First-principles data

TaSi2C3 [Cm, monoclinic], neutral Si vacancy defect (site 2 of 4), 36-atom cell, from the pure elements by PBEsol => formation enthalpy 3.35 eV
SnGeO4 [Cmmm, orthorhombic] by r2SCAN => per-axis rms displacement of Sn atoms from equilibrium at 298 K 0.052 angstrom, per-axis rms displacement of Ge atoms from equilibrium at 298 K 0.054 angstrom, per-axis rms displacement of O atoms from equilibrium at 298 K 0.069 angstrom
Ag2InS3 [Cc] by r2SCAN => unscreened plasma frequency 2.29 eV, root mean square (RMS) electron velocity on the Fermi surface 2.93 ×10⁵ m/s, interconnect figure of merit ρλ 29.7 ×10⁻¹⁶ Ω m², ħω_p,min 1.93 eV, Drude plasma energy (maximum over directions) 2.75 eV, ρλ along the most favorable axis 20.3 ×10⁻¹⁶ Ω m²
Ca3AgMg2 [P4/mmm, tetragonal] by PBEsol => formation energy from the elements -0.15 eV atom⁻¹
largely disordered Ca3Ru on amorphous HfO2 with 4.5 O/nm² between them by r2SCAN with HSE06 band edges (remark: a learned potential made the glass; doubtful) => barrier height ΦBp 4.526 eV
CdZn4SSe4 [I-4m2] by PBEsol => harmonic mean of the directional hole effective masses 0.235 m₀, G_Hill 25.86 GPa, isotropic Young's modulus in the Voigt–Reuss–Hill (VRH) scheme 68.43 GPa, C11 106.1 GPa, C12 32.65 GPa
InScPt2Ga2 [P-3m1, trigonal] by PBEsol => calculated VBM–CBM gap 0.00 eV
beta-Li3TaO4 [C2/c, monoclinic], -3% uniaxial strain along [100] by HSE06 => volume per atom 9.2 Å^3/atom; vs observed: unstrained Li3TaO4 (C2/c): volume = 9.43 Å³/atom (293 K, diffraction)
Mn5Fe [Cm, monoclinic], +1.6% biaxial strain in the (100) plane by PET-OMat-S (machine-learned potential) => energy difference ΔE with respect to the unstrained lattice 5.451 meV atom⁻¹, mean biaxial stress (tension positive) 4.855 GPa
Ti4O4TeS3 [I4mm, tetragonal], on the lattice of Zr4O4TeS3 by HSE06+D3(BJ) => strong-absorption edge at α = 10 × 10⁴ cm⁻¹ 1.463 eV, optical reflectivity at a wavelength of 589 nm 41.32 %, index of refraction at 589 nm 4.055, extinction coefficient k at 589 nm 1.446, index of refraction at 193 nm 1.282, extinction coefficient k at 193 nm 1.463
Lu3Pd2Ga9 [Immm] by r2SCAN+rVV10 => compression modulus 108 GPa
Ca2TaWN5 [Cmc21] by r2SCAN => B/G 1.30, longitudinal elastic wave velocity (vl) 4.22 km s⁻¹, shear sound velocity 2.60 km s⁻¹, average sound velocity 2.87 km s⁻¹, θD 360 K, lower limit of lattice thermal conductivity 0.93 W/(m·K)
BeSc2S4 [Fd-3m, cubic] by r2SCAN => formation energy from the elements -1.84 eV atom⁻¹
Li2SnSSe2 [Imm2, orthorhombic] by PET-OMat-S (machine-learned potential) => formation energy from the elements -0.84 eV atom⁻¹
MoO2 [R3m, rhombohedral] by r2SCAN+U+rVV10 => root-mean-square displacement of molybdenum along the c axis at 298 K 0.072 angstrom, rms displacement of Mo perpendicular to c at 298 K 0.045 angstrom, root-mean-square displacement of oxygen along the c axis at 298 K 0.076 angstrom, rms displacement of O perpendicular to c at 298 K 0.067 angstrom
Mn2Zn5Ga [Pbam, orthorhombic] by r2SCAN => compression modulus 93 GPa
TbH3 [P-3c1], holes by HSE06 => thermoelectric power at 300 K and a carrier density of 1e+18 cm⁻³ 350 μV K⁻¹, thermoelectric power at 300 K and a carrier density of 1e+19 cm⁻³ 166 μV K⁻¹, thermoelectric power at 300 K and a carrier density of 1e+20 cm⁻³ 46 μV K⁻¹
Ti3AlB4 [Pmmm, orthorhombic] by r2SCAN => spectral reflectance R(λ) at 450 nm 46 %, spectral reflectance R(λ) at 550 nm 49 %, spectral reflectance R(λ) at 633 nm 53 %, spectral reflectance R(λ) at 650 nm 53 %
RbAlAs2O7 [P-1] by HSE06 => electronic contribution to the dielectric constant 2.72, refractive index (RI) 1.65, optical birefringence 0.043, reflectance in the transparent region below the gap 0.060, αe 13.3 Å³ per formula unit
Ca3TmSb3 [Cc] by r2SCAN+rVV10 => formation energy from the elements -1.27 eV atom⁻¹
Th4MnFe3Si4 [P-42m, tetragonal] by HSE06 => calculated VBM–CBM gap 0.00 eV
HfNi7 [Fm-3m, cubic] by r2SCAN => Bader partial charge averaged over Hf sites 1.49 e, Bader partial charge averaged over Ni sites -0.21 e
Sc2Pd2Sn [R-3m, rhombohedral] by r2SCAN => CIELAB lightness 75, CIELAB a* 4, CIE 1976 b* coordinate 0.00, CIELAB chroma 4
C8H14O12Sr2 [P2_1/c, monoclinic] by r2SCAN+rVV10 shifted to the HSE06 gap => n∞ 1.59, electronic contribution to the dielectric constant 2.54, index of refraction at 589 nm 1.61, static electronic birefringence 0.082, double refraction for 589 nm light 0.087, νd 64